compound & symmetry & case & method & remark & result & measured \\
\hline
scandium bismuth arsenide (Sc5Bi2As2) & Cmce & - & r2SCAN & - & volume 22.8 Å³/atom & - \\
strontium nickel ruthenium oxide (Sr6NiRu2O12) & C2/m & at 600 K & r2SCAN+U & - & lattice thermal conductivity within one 100 nm grain (a) 1.7 W/(m K); lattice thermal conductivity within one 100 nm grain (b) 1.9 W/(m K); lattice thermal conductivity within one 100 nm grain (c) 1.6 W/(m K) & - \\
Mg2Si0.257Sn0.743 & Fm-3m & random alloy & HSE06 & - & calculated band gap with spin-orbit coupling 0.24 eV; calculated gap bowing -0.38 eV & - \\
orthorhombic SiP2 & Pbam & Si vacancy, site 4h at 0.19 0.77 0.5 & HSE06 & - & transition level above valence band (-1/-2) 1.83 eV; transition level below conduction band (-1/-2) 0.05 eV & - \\
LaAu2Sn3 & C2/m & - & r2SCAN & - & states at Fermi level with spin-orbit coupling 0.31 per eV per atom & - \\
ScNiBN & P4/nmm & - & r2SCAN & - & wavelength (dip in reflectance) 590 nm; reflectance (dip in reflectance) 31 % & - \\
hafnium zirconium aluminum nitride (HfZr2AlN) & Cmcm & - & PBEsol & - & formation energy -1.05 eV/atom & - \\
PbBAsO5 & P3_1 & - & r2SCAN & - & bulk over shear modulus 2.13; longitudinal sound speed 4.95 km/s; transverse sound speed 2.66 km/s; mean sound speed 2.97 km/s; Debye temperature 378 K; minimum lattice thermal conductivity 1.0 W/(m K) & - \\
PrCoGe2 & Cmcm & - & r2SCAN & - & field gradient Vzz (Co) -1.53 ×10²¹ V/m²; field gradient's asymmetry (Co) 0.51; quadrupole coupling size (Co) 15.6 MHz; highest NQR line (Co) 3.25 MHz & - \\
Y2Ni5Si4 & Fmmm & - & r2SCAN & - & permittivity at 633 nm (ε1) 0.47; permittivity at 633 nm (ε2) 8.7 & - \\
strontium zirconium oxide (Sr2ZrO4) & Pbam & point defect Nb_Zr & HSE06 & - & transition level above valence band (+1/0) 3.72 eV; transition level below conduction band (+1/0) 1.39 eV; transition level above valence band (0/-1) 4.94 eV; transition level below conduction band (0/-1) 0.17 eV & - \\
dysprosium palladium germanide (DyPdGe) & Pmmn & - & r2SCAN & - & resistivity times mean free path along worst axis 41.6 ×10⁻¹⁶ Ω m² & - \\
molybdenum (Mo) & - & isolated Se solute atom & r2SCAN & it replaces Mo & heat of solution from its element 1.27 eV; heat of solution at saturation 2.39 eV; change of volume -1.0 Å³ per solute atom; strongest binding with a neighbouring vacancy 0.71 eV & - \\
calcium ferrite (CaFe2O4) & Cmcm & - & r2SCAN+U & - & gap slope with pressure -6.3 meV/GPa; calculated gap slope with log volume 1.13 eV; calculated least direct gap slope with log volume 0.97 eV; log moment slope with log volume 0.10; hydrostatic bulk modulus 178 GPa & CaFe2O4 (Pnma): bulk modulus = 181 GPa (synchrotron powder diffraction in a diamond anvil cell) \\
intermetallic La8GaAl2 & C2/m & - & r2SCAN & - & electrons per atom (filled shells, Ga 4p) 2.1; band centre from the Fermi level (filled shells, Ga 4p) -1.46 eV; electrons per atom (filled shells, Al 3p) 2.1; band centre from the Fermi level (filled shells, Al 3p) -1.37 eV & - \\
amorphous 91.9SiO2–8.1Al2O3 (mol%) & - & - & r2SCAN+rVV10 & a learned potential made the glass & density 2.34 g/cm³ & - \\
zinc-blende GaAs & F-43m & Mo on Ga's site & r2SCAN with HSE06 band edges & - & unpaired electrons (charge +1) 2; unpaired electrons (charge -1) 0.00 & - \\
calcium yttrium gallium telluride (Ca2YGaTe5) & Cmc2_1 & - & r2SCAN+SOC & - & valence spin splitting 0.00 meV; valence spin splitting coefficient α 0.09 eV Å; conduction spin splitting 16 meV; conduction spin splitting coefficient α 0.79 eV Å & - \\
KBaTiF6 & C2/c & - & r2SCAN+U & - & energy above hull 63 meV/atom; density 3.40 g/cm³ & - \\
AlB2-type MgB2 & P6/mmm & at 600 K & r2SCAN & - & median speed (heat carriers along the worst direction) 4.8 km/s; median lifetime (heat carriers along the worst direction) 4.7 ps & - \\
full-Heusler Co2CrAl & - & - & r2SCAN & - & magnetisation 0.77 T; spin polarisation at Fermi level 97 % & saturation moment per atom = 0.375 μB (L2_1, polycrystal, annealed 1200 K, 24 h) \\
intermetallic UIr3 & Pm-3m & - & r2SCAN & - & states at the Fermi level 0.97 per eV per atom & - \\
strontium yttrium silver selenide (SrYAgSe3) & Pnma & - & HSE06 & - & calculated least direct gap 2.19 eV; calculated band gap with spin-orbit coupling 2.10 eV & - \\
Rb2CaPaSe4 & P2/m & - & HSE06 & - & calculated least direct gap 2.22 eV & - \\
AgMgCrF6 & P-31c & at 300 K & r2SCAN+U & - & median speed (heat carriers along the worst direction) 1.4 km/s; median lifetime (heat carriers along the worst direction) 4.7 ps & - \\
cesium tin tungsten oxide (Cs2SnW3O12) & C2 & - & r2SCAN & - & mean electron effective mass 3.70 m_e & - \\
C13H16AgClN2 & P-1 & - & r2SCAN+rVV10 & - & mean Bader basin volume (Ag) 24.7 Å³; mean Bader basin volume (C) 10.2 Å³; mean Bader basin volume (N) 11.0 Å³; mean Bader basin volume (H) 6.5 Å³; mean Bader basin volume (Cl) 31.8 Å³ & - \\
gold copper aluminum telluride (Au2CuAlTe4) & P1 & - & r2SCAN & - & density of states within about 0.4 eV of the Fermi level 0.513 states/eV per atom; energy relative to the I-42m order 4.406 meV/atom & - \\
strontium calcium fluoride (Sr2CaF7) & C2/m & - & r2SCAN shifted to the HSE06 gap & - & refractive index at long wavelengths 1.81; electronic permittivity 3.29; refractive index at 589 nm 1.71; birefringence at long wavelengths 0.515; birefringence at 589 nm 0.711; onset of direct absorption at 1 per μm 1.60 eV & - \\
V5W3Pd4 & I4mm & I4mm order with 50% unlike pairs & HSE06 & - & calculated band gap 0.00 eV & - \\
Pu2Cl8F & P-1 & - & r2SCAN+rVV10 shifted to the HSE06 gap & - & refractive index at long wavelengths 2.16; electronic permittivity 4.65; refractive index at 589 nm 2.55; birefringence at long wavelengths 0.400; birefringence at 589 nm 0.819; onset of direct absorption at 1 per μm 1.95 eV & - \\
indium gallium nitride (InGaN2) & R3m & (11-20)-oriented surface & r2SCAN & - & surface ionization energy 5.35 eV & - \\